With r2SCAN, we obtain for hexagonal NiNb₄Se₈ in P6₃/mmc a magnetic moment on the nickel atom of 1.18 Bohr magnetons. With r2SCAN, we obtain for orthorhombic LaYGe₂ in Amm2 a magnetic moment on the lanthanum atom of 0.03 Bohr magnetons and a magnetic moment on the yttrium atom of 0.05 Bohr magnetons. Calculations on MnCo2CuN in P4/mmm with r2SCAN yield a magnetic moment on the manganese atom of 3.08 Bohr magnetons, a magnetic moment on the cobalt atom of 1.52 Bohr magnetons, a magnetic moment on the copper atom of 0.08 Bohr magnetons and a magnetic moment on the nitrogen atom of 0.03 Bohr magnetons. Calculations on hexagonal UCoGa in P6̄2m with r2SCAN yield a magnetic moment on the uranium atom of 1.81 Bohr magnetons. As measured, it has an ordered moment of 0.74 μB (hexagonal ZrNiAl-type, single crystal, for U, 2 K, SQUID magnetometry).